- tetragonal KRh2P2 (potassium rhodium phosphide) (I4/mmm), (100) slab, slab thickness = 3.9 Å: PBEsol+DMFT electronic heat capacity coefficient γ 6.285 mJ/(mol K²)
- orthorhombic ordered Fe3Al0.75Ga0.25 (Imm2): PBEsol+DMFT electronic heat capacity coefficient γ 73.60 mJ/(mol K²)
- tetragonal intermetallic Pt4Ni (I4/m), (110) slab, slab thickness = 4.3 Å: PBEsol+DMFT electronic heat capacity coefficient γ 44.955 mJ/(mol K²)
- rhombohedral ordered Ni3Te1.5Se0.5 (R3), using the Pd6Te3Se cell parameters: PBEsol+DMFT electronic heat capacity coefficient γ 11.965 mJ/(mol K²)
- hexagonal iron monogermanide (FeGe), uniaxial strain ∥ [11-20]: +1.6%: PBEsol+DMFT electronic heat capacity coefficient γ 37.72 mJ/(mol K²) [measured: FeGe (P213): Sommerfeld coefficient = 10.6 mJ/(mol K²) (at low temperatures, from the heat capacity, on single crystals)]
- orthorhombic SrNiSi2 (strontium nickel silicide) (Cmcm): PBEsol+DMFT electronic heat capacity coefficient γ 4.536 mJ/(mol K²)
- trigonal TiAlN2 (titanium aluminum nitride) (P3m1): PBEsol+DMFT electronic heat capacity coefficient γ 9.620 mJ/(mol K²)
- orthorhombic VMoN2 (vanadium molybdenum nitride) (Pmm2): PBEsol+DMFT electronic heat capacity coefficient γ 5.844 mJ/(mol K²)
- Zr3FeAl3Si2 (P-62m): PBEsol+DMFT electronic heat capacity coefficient γ 14.031 mJ/(mol K²)
- orthorhombic NiPt3Se4 (nickel platinum selenide) (Fmmm), using the NiPt3S4 cell parameters: PBEsol+DMFT electronic heat capacity coefficient γ 1.728 mJ/(mol K²)
- cubic intermetallic TiNiCuAl (F-43m), external pressure of 12 GPa: PBEsol+DMFT electronic heat capacity coefficient γ 4.988 mJ/(mol K²)
- In6Rh2Pt (P-3m1): PBEsol+DMFT electronic heat capacity coefficient γ 11.106 mJ/(mol K²)
- tetragonal intermetallic Zr2MoIn (P4/mmm): PBEsol+DMFT electronic heat capacity coefficient γ 6.140 mJ/(mol K²)
- C54 titanium digermanide (TiGe2) (Fddd), uniaxial strain ∥ [100]: +1%: PBEsol+DMFT electronic heat capacity coefficient γ 2.751 mJ/(mol K²)
- orthorhombic intermetallic Co5NiIn6 (Cmmm): PBEsol+DMFT electronic heat capacity coefficient γ 62.53 mJ/(mol K²)
- MnCu4S5 (I-4), -1% biaxial strain in the (001) plane: PBEsol+DMFT electronic heat capacity coefficient γ 21.40 mJ/(mol K²)
- hexagonal TiCo6Si6 (titanium cobalt silicide) (P6/mmm), (10-11) slab, slab thickness = 3.6 Å: PBEsol+DMFT electronic heat capacity coefficient γ 79.88 mJ/(mol K²)
- Ti2PtAl3 (Cmmm): PBEsol+DMFT electronic heat capacity coefficient γ 13.044 mJ/(mol K²)
- tetragonal V3Se (vanadium selenide) (I-42m): PBEsol+DMFT electronic heat capacity coefficient γ 15.788 mJ/(mol K²)
- tetragonal intermetallic CuFeBi (P4/nmm), uniaxial strain ∥ [001]: -0.8%: PBEsol+DMFT electronic heat capacity coefficient γ 78.39 mJ/(mol K²)
- orthorhombic Ca3CrN3 (calcium chromium nitride) (Cmcm): PBEsol+DMFT electronic heat capacity coefficient γ 29.743 mJ/(mol K²)
- tetragonal C2CrN3Ti4 (I4mm): PBEsol+DMFT (remark: not the ground state) electronic heat capacity coefficient γ 23.24 mJ/(mol K²)
- tetragonal intermetallic MoPtAl2 (P4/mmm): PBEsol+DMFT electronic heat capacity coefficient γ 8.844 mJ/(mol K²)
- HfNb2TiO8 (P2/m): PBEsol+DMFT electronic heat capacity coefficient γ 52.64 mJ/(mol K²)